Computed values

Calculations on Sc2BeBSe (0001) [P-6m2, No. 187] with r2SCAN meta-GGA yield a workfunction of 4.87 eV.

With r2SCAN+U, we obtain for MgZnMnF6 [P-31c, No. 163] a distance to the convex hull of 19 meV/atom and a calculated density of 4.07 g/cc.

Calculations on Bi2ZnNiO6 [P21/c, No. 14] with r2SCAN+U yield a mean atomic volume of 11.9 A^3/atom.

Calculations on MoSbS4 [P1, No. 1] with r2SCAN+rVV10 yield a net magnetization of 0.00 μB/atom.

With r2SCAN meta-GGA, we obtain for MgPdAs [F-43m, No. 216] a Bader partial charge averaged over Mg sites of 1.62 e, a Bader partial charge averaged over Pd sites of -0.99 e and a Bader partial charge averaged over As sites of -0.63 e.

With r2SCAN meta-GGA, we obtain for HfPdGa [P-62c, No. 190] an interband ε2 at 3 eV of 15 and an interband ε2 at 5 eV of 11.

In experiments on Sr2IrO4 (I41/acd), the bulk modulus is 162 GPa (20 K, synchrotron powder XRD in a diamond anvil cell with helium). Calculations on Sr2IrO4 [I4/mmm] with r2SCAN meta-GGA yield a bulk modulus B of 147 GPa.

With r2SCAN+D4, we obtain for GeAs2Se4 [R-3m, No. 166] an energy cost of exfoliation per unit area (ΔE_exf) of 17.0 meV Å⁻², a monolayer ionization potential of 5.279 eV, a net sheet magnetisation of a free-standing layer of 0 μB per nm², a calculated difference between the minimum direct gap and the fundamental band gap of the freestanding monolayer of 0.06 eV and a calculated bulk-to-monolayer band-gap widening of 0.19 eV.

With r2SCAN meta-GGA, we obtain for Zr3RhS [Cmcm, No. 63] a heat of formation of -1.12 eV/atom.

With rSCAN, we obtain for Ga3AlSe3S [P3m1, No. 156] (remark: doubtful: it includes the strain energy of another functional's geometry) a heat of formation of -0.76 eV/atom.

With r2SCAN with HSE06 band edges, we obtain for BaPt/a-SiO2 (remark: a learned potential made the glass; doubtful) a hole Schottky barrier of 6.368 eV.

With HSE06 hybrid DFT, we obtain for C15H21NO2 [P-1, No. 2] a calculated band-gap energy of 5.62 eV.

With r2SCAN meta-GGA, we obtain for Cu2Ge2AsP3 [C2, No. 5] a Cu 3d orbital occupancy per atom of 9.6, a Cu 3d-band center vs. EF (occupied states) of -3.21 eV, a Ge 4s orbital occupancy per atom of 1.3, a Ge 4s-band center vs. EF (occupied states) of -9.55 eV, a Ge 4p orbital occupancy per atom of 2.4 and an As 4s orbital occupancy per atom of 1.7.

Calculations on W vacancy in I-Cu2WS4 [I-42m] with r2SCAN+rVV10 with HSE06 band edges (remark: further charges may be stable) yield a zero-phonon transition energy for hole capture by the q = -1 defect of 1.58 eV, a Franck–Condon relaxation energy on hole trapping by the -1 charge state of 0.27 eV, a peak emission energy Eem for hole capture at charge -1 (if radiative) of 1.31 eV and a spectral width of the emission at room temperature (h⁺ capture, initial q = -1) of 0.28 eV.

Calculations on Na2CaTa2Nb2O8 [P2/m, No. 10] with r2SCAN meta-GGA yield a calculated density of 7.25 g/cc, an E_compound − E_competing phases of 42 meV/atom and an atomization energy per atom of 6.35 eV/atom.

Calculations on Sr4Ca3Sn3N2 [Cmmm, No. 65] with HSE06 hybrid DFT yield a calculated band-gap energy (incl. SOC) of 0.00 eV.

In experiments on U3Si (I4/mcm), a = 6.029, c = 8.687 Å (D0c type). Calculations on U3Si [I4/mcm, No. 140] with r2SCAN meta-GGA yield a unit cell dimension a of 5.979 Å and a c of 8.536 Å.

With PET-MAD-S 1.6 (machine-learned potential), we obtain for TiRh4ZnCdAl [P4/mmm] (3 + 3 superlattice) a heat of formation of -0.72 eV/atom.

With r2SCAN meta-GGA, we obtain for LaBiO2Te [I4mm, No. 107] (keeping the LaYO2Te lattice) a minimum optical phonon frequency ω_min at the Γ point (imaginary modes negative) of 53.43 cm⁻¹.

With r2SCAN with HSE06 band edges, we obtain for F on O's site in NaPO3 [P-1] (site 2i at 0.13 0.73 0.51, in the growth that favours it most) a formation energy in the +1 charge state with the Fermi level at the valence band maximum of -2.63 eV, a formation energy in the 0 charge state with the Fermi level at the valence band maximum of 2.20 eV and a formation energy in the -1 charge state with the Fermi level at the valence band maximum of 6.16 eV.

With GGA-PBEsol, we obtain for BaSr2Zn3O6 [C2] (at 6 GPa) a mean atomic volume of 14.6 A^3/atom.

Calculations on melt-quenched amorphous Si0.56Ti0.21Ca0.13B0.1O1.82 with r2SCAN with HSE06's shift (remark: a learned potential made the glass) yield a calculated Tauc optical gap of 4.574 eV and an optical constant n at 633 nm of 1.681.

With r2SCAN meta-GGA, we obtain for Ti2Sn [P63/mmc, No. 194] (remark: without LO-TO splitting) a maximum zone-center phonon frequency (no LO-TO splitting) of 284 cm⁻¹.

With r2SCAN meta-GGA, we obtain for Rb6Si2O7 [P21/c, No. 14] an electron effective mass along an axis tilted 22 degrees from [101] of 0.42 m_0, an electron effective mass along an axis tilted 11 degrees from [10−1] of 0.45 m_0 and an effective electron mass in the b direction of 0.46 m_0.

With MACE-MPA-0 (machine-learned potential), we obtain for Y2ScInN4 [P4/mmm, No. 123] a mean atomic volume of 13.6 A^3/atom.

Calculations on YLuCl2Br4 [C2] with r2SCAN meta-GGA yield a calculated Eg^dir of 4.645 eV.

Calculations on Sc2Ga [I4/mmm, No. 139] with SCAN yield a mean atomic volume of 20.8 A^3/atom.

Calculations on Ca10(PO4)6Te [P-3, No. 147] with r2SCAN meta-GGA yield a bulk modulus B of 86.1 GPa.

Calculations on CoNi6Ga [P-6m2, No. 187] (double counting: fixed, bands: pbesol, kelvin: 600) with PBEsol+DMFT at 600 K with a fixed double counting, paramagnetic yield a DMFT spectral gap in the paramagnetic state of 0.0 eV, a correlation-induced mass enhancement calculated with DMFT of 1.94, a DMFT electronic specific heat coefficient per formula unit of 69.7 mJ/(mol K²), a largest screened local moment along one axis from paramagnetic DMFT of 0.93 Bohr magnetons and a largest instantaneous local magnetic moment along one axis from DMFT of 1.66 Bohr magnetons.

Calculations on Ti2HgI2Br2 [C2/m, No. 12] with DFT-LDA yield a mean atomic volume of 26.5 A^3/atom.

Calculations on K2Mg2AsP [P4mm, No. 99] with r2SCAN+rVV10 yield an effective mass of holes in the a–b plane of 0.58 m_0 and a hole effective mass along the c axis of 14 m_0.

With r2SCAN meta-GGA, we obtain for MgNiAl4 [Pmma, No. 51] a density of states at the Fermi energy of 0.28 per eV per atom.